At the r2SCAN+rVV10 level, RbKSiSe3 [C2/m] shows a m*$_{DOS}$ (electrons) of 0.94 m₀, an effective density of states at the conduction band edge at 300 K of 2.3e+19 per cm³, an energy separation between the two lowest conduction bands of 1.04 eV, a hole eff. mass of 2.3 m₀, a valence band DOS mass of 2.3 m₀ and a N$_{v}$ at 300 K of 8.6e+19 per cm³.
At the r2SCAN + spin-orbit coupling level, the hafnium iron silicide Hf$_{4}$FeSi [P4/mcc] shows a m$_{orb}$(Fe) for M ∥ c of 0.055 μ_B.
At the DFT-PBEsol level, the hafnium zirconium palladium arsenide HfZr$_{2}$Pd$_{4}$As$_{4}$ [Pm] (remark: doubtful: the average over energy may be far from the value at the Fermi level itself, and can even change the other way) shows an average DOS within approximately ±0.4 eV of the Fermi level of 0.251 states/eV per atom.
According to DFT-r2SCAN, the sodium strontium copper sulfide NaSrCuS$_{2}$ [P2/c] has a distance to the convex hull of 61 meV per atom, an energy of cohesion of 3.94 eV atom⁻¹ and a volumetric mass density of 3.37 g/cc.
At the DFT-HSE06 level, lanarkite (monobasic lead sulfate) shows a computed bandgap of 4.3 eV.
At the DFT-r2SCAN level, a (100)-oriented surface of intermetallic Au$_{2}$Zn$_{3}$ [Fdd2] (6.9 Å film) shows a vacuum work function of 4.6 eV.
According to r2SCAN+U+rVV10, a (101)-oriented surface of TlFeCO$_{6}$Te [P1] (remark: perhaps lowered by a distortion) has a surface energy of 0.5 J/m^2.
At the DFT-r2SCAN level, Rh3Bi2As [Cmc21] shows an As 4s orbital occupancy per atom of 1.6, an arsenic 4s band centre (filled states only, Fermi level at zero) of -12.11 eV, an As 4p orbital occupancy per atom of 3.4 and an arsenic 4p band centre (filled states only, Fermi level at zero) of -4.67 eV.
According to PET-OMat-S (machine-learned potential), the thallium cadmium tin telluride Tl$_{2}$CdSnTe$_{4}$ [I$\bar{4}$2m] has a formation energy per atom of -0.2 eV atom⁻¹.
At the DFT-r2SCAN level, the lanthanum palladium germanide La$_{2}$Pd$_{3}$Ge$_{5}$ [Ibam] shows an ε$_{1}$ at 633 nm of -1.2 and an imaginary part of the dielectric function at 633 nm of 18.
At the r2SCAN+D4 level, Y$_{2}$SiCl$_{2}$ [R$\bar{3}$m] shows a volumetric mass density of 3.47 g/cc and an energy above the lowest-energy combination of other phases of -14 meV per atom.
At the DFT-PBEsol level, intermetallic ScCoPdSn [P4/nmm] shows a volumetric mass density of 8.68 g/cc, an energy above the lowest-energy combination of other phases of 15 meV per atom and an electronic DOS g(E$_{F}$) of 0.39 per eV per atom.
According to vdW-DF-cx, AgGaTe2 [P-4m2] has an elastic tensor component C$_{44}$ of 25.59 GPa, a ν$_{VRH}$ of 0.365, a longitudinal sound velocity v$_{l}$ (polycrystalline) of 3.708 km s⁻¹, a transverse acoustic velocity v$_{T}$ in polycrystalline form of 1.709 km s⁻¹ and a Debye temperature from elastic wave velocities of 183.1 K. When AgGaTe2 (I-42d) is measured, the longitudinal speed of sound is 2.99 km/s. When AgGaTe2 (chalcopyrite, I-42d) is measured, the Debye temperature is 212 K.
At the r2SCAN+rVV10 level, C5H7NO [P21/c] shows an EFG V$_{zz}$ (O) of -13.5 ×10²¹ V/m², an asymmetry parameter of the electric field gradient at O of 0.46, an unsigned quadrupole coupling constant (QCC) of O of 8.34 MHz, a max. NQR freq. (O) of 2.41 MHz, an EFG V$_{zz}$ (N) of -5.40 ×10²¹ V/m² and an asymmetry parameter of the electric field gradient at N of 0.44.
According to DFT-r2SCAN, ScPtAu2 [I4/mmm] has a Sc 3d orbital occupancy per atom of 1.9, a scandium 3d band centre (filled states only, Fermi level at zero) of -3.23 eV, a Pt 5d orbital occupancy per atom of 9.1, a platinum 5d band centre (filled states only, Fermi level at zero) of -3.31 eV, an Au 5d orbital occupancy per atom of 9.6 and a gold 5d band centre (filled states only, Fermi level at zero) of -5.10 eV.
At the r2SCAN+rVV10 level, a sheet of CdI2-type SiS2 [P-3m1] (2 layers) shows a surface IP of 6.8 eV.
At the r2SCAN+rVV10 level, InAgSeS [Cc] shows a distance to the convex hull of 5 meV per atom, an energy of cohesion of 3.42 eV atom⁻¹ and a volumetric mass density of 5.38 g/cc.
According to r2SCAN+rVV10, the calcium gold scandium telluride CaAuScTe$_{3}$ [Cmcm] has a m*$_{DOS}$ (electrons) of 1.5 m₀, an effective density of states at the conduction band edge at 300 K of 4.6e+19 per cm³, an energy separation between the two lowest conduction bands of 0.00 eV, a hole eff. mass of 0.37 m₀, a valence band DOS mass of 0.66 m₀ and a N$_{v}$ at 300 K of 1.3e+19 per cm³.
According to r2SCAN+rVV10, intermetallic SrCaIrZn [R3m] has a ρλ product along the least favorable axis of 16.3 ×10⁻¹⁶ Ω m².
According to r2SCAN+U, CsCoPuCl6 [C2] has an energy separation between the spin-up and spin-down valence band maxima of 1.44 eV and an energy of the other spin channel's band edge above the conduction band minimum of 1.69 eV.
According to r2SCAN+rVV10, trigonal SrSb$_{2}$O$_{6}$(10$\bar{1}$1) on rhombohedral MgB$_{9}$N(10$\bar{1}$1) has a W$_{sep}$ of 2.81 J/m^2, a shortest film–substrate distance of 1.43 Å and an interfacial dipole shift of 0.188 eV.
At the r2SCAN shifted to the HSE06 gap level, Zn3BeS4 [I-42m] shows a n(0) of 2.28, an ion-clamped dielectric constant of 5.19, a n(589 nm) of 2.35, an optical birefringence (λ → ∞) of 0.006, a Δn at 589 nm of 0.007 and an Abbe no. of 23.
At the DFT-HSE06 level, ZnNa$_{2}$SiTe$_{4}$ [I$\bar{4}$2m] shows a computed lowest direct bandgap of 1.17 eV, a computed band gap in the presence of spin-orbit coupling of 1.04 eV and a computed spin-orbit-corrected direct band-gap energy of 1.17 eV.
At the r2SCAN+rVV10 level, the silver magnesium indium selenide AgMgIn$_{4}$Se$_{8}$ [R3m] shows an interband imaginary permittivity ε″ at 0.5 eV of 15, an interband imaginary permittivity ε″ at 0.75 eV of 5.4, an interband imaginary permittivity ε″ at 1 eV of 3.1, an interband imaginary permittivity ε″ at 1.25 eV of 2.2, an interband imaginary permittivity ε″ at 1.5 eV of 2.1 and an interband imaginary permittivity ε″ at 2 eV of 2.2.
At the r2SCAN+rVV10 level, the lanthanum praseodymium bromide LaPrBr$_{5}$ [P2$_{1}$/m] shows a splitting between the top valence band and the next same-spin band of 0.00 eV.
According to DFT-r2SCAN, TbIr2Si2 [P4/nmm] has an unscreened free-electron (Drude) plasma energy of 4.18 eV, a smallest principal Drude plasma energy ħω_p of 2.38 eV, a position of the lowest plasmon resonance of 20.02 eV, a plasmonic FOM (−Re ε/Im ε) at 633 nm of 0.07, a solar absorptance of an opaque sample of 45 % and a luminous transmittance T$_{lum}$ for a 10 nm thin film of 30 %.
At the DFT-r2SCAN level, the zirconium gold carbide Zr$_{9}$Au$_{4}$C$_{6}$ [R$\bar{3}$m] shows a total magnetic moment per atom of 0.0 μB/atom.
According to r2SCAN+rVV10, Pm-3m NbO(100) on I4/mmm TiAl3(001) has a W$_{sep}$ of 3.65 J/m^2, a shortest film–substrate distance of 2.09 Å and a CPD of -0.966 eV.
According to DFT-r2SCAN, a (100)-oriented surface of lithium neodymium germanide Li$_{4}$Nd$_{3}$Ge$_{4}$ [Immm] (Li$_{4}$Nd$_{3}$Ge$_{4}$-terminated, with Li$_{4}$Nd$_{3}$Ge$_{4}$ beneath) has a direction-averaged surface stress (tensile positive) of 0.2 N/m.
At the DFT-r2SCAN level, the yttrium cobalt germanide YCo$_{2}$Ge$_{4}$ [Pnma] shows a mean Bader charge on yttrium atoms of 1.63 e, a mean Bader charge on cobalt atoms of -0.41 e and a mean Bader charge on germanium atoms of -0.20 e.
At the DFT-r2SCAN level, intermetallic TiRu$_{3}$Ga$_{2}$ [P4/mmm] shows a Drude plasma frequency of 5.54 eV, a Fermi velocity v$_{F}$ (rms) of 4.91 ×10⁵ m/s, a λ × ρ$_{0}$ of 9.20 ×10⁻¹⁶ Ω m², a minimum plasma frequency of 4.93 eV, an ω$_{p}$,max of 5.82 eV and a ρλ along the most favorable axis of 8.78 ×10⁻¹⁶ Ω m².
At the HSE06 + spin-orbit coupling level, conduction-band electrons in Ga$_{2}$SiTe [I$\bar{4}$2d] shows a Seebeck coefficient (1e+18 cm⁻³ doping, 900 K) of -702 μV K⁻¹, a Seebeck coefficient (1e+19 cm⁻³ doping, 900 K) of -505 μV K⁻¹, a Seebeck coefficient (1e+20 cm⁻³ doping, 900 K) of -310 μV K⁻¹ and a Seebeck coefficient (1e+21 cm⁻³ doping, 900 K) of -138 μV K⁻¹.